First-principles data

We ran r2SCAN+rVV10 on Y8CP3Te4 (space group R-3m) and found that its calculated SOC-corrected band gap is 0.00 eV.
We ran r2SCAN+rVV10 on Bi4Ba2Sb (space group I4/mmm) and found that its calculated SOC-corrected band gap is 0.00 eV.
When AgBa4Sb3O12 (space group Im-3m) is calculated with HSE06 hybrid DFT, the calculated SOC-corrected band gap is 1.23 eV.
We ran HSE06 hybrid DFT on 1T-titanium disulphide and found that its calculated SOC-corrected band gap is 0.59 eV. Experiment gives TiS2 (P-3m1) a band gap of 0.17 eV (1T).
When Sn2Rh3Mg (space group Cmmm) is calculated with r2SCAN meta-GGA, the calculated SOC-corrected band gap is 0.00 eV.
We ran HSE06 hybrid DFT on a random alloy of Sr0.1Ca0.9WO4 (space group I41/a) and found that its calculated SOC-corrected band gap is 5.70 eV and its calculated bandgap bowing coefficient b is 0.07 eV.
When Ti4HfN4 (space group I4/m) is calculated with r2SCAN meta-GGA, the calculated SOC-corrected band gap is 0.00 eV.
We ran r2SCAN+rVV10 on VTeSe (space group C2/m) and found that its calculated SOC-corrected band gap is 0.00 eV.
We ran r2SCANh on Ga8Cd16Ag7NaS32 (space group Cm) and found that its calculated SOC-corrected band gap is 2.29 eV, its calculated density is 4.59 g/cm^3 and its decomposition energy ΔE_d (compound minus competing phases) is 1 meV per atom.
We ran HSE06 hybrid DFT on a random solid solution of SrWxMo1−xO4 (x = 0.75) (space group I41/a) and found that its calculated SOC-corrected band gap is 5.45 eV.
When a random solid solution of AgxCu1−xInSe2 (x = 0.5) (space group I-42d) is calculated with HSE06 hybrid DFT, the calculated SOC-corrected band gap is 0.79 eV and the calculated bandgap bowing coefficient b is 0.09 eV. Experiment gives Ag0.5Cu0.5InSe2 (alloy, I-42d) a band gap of 1.14 eV (film, optical absorption).
We ran r2SCAN+rVV10 on ordered TlAgSe1.5S0.5 (space group C2) and found that its calculated SOC-corrected band gap is 0.00 eV.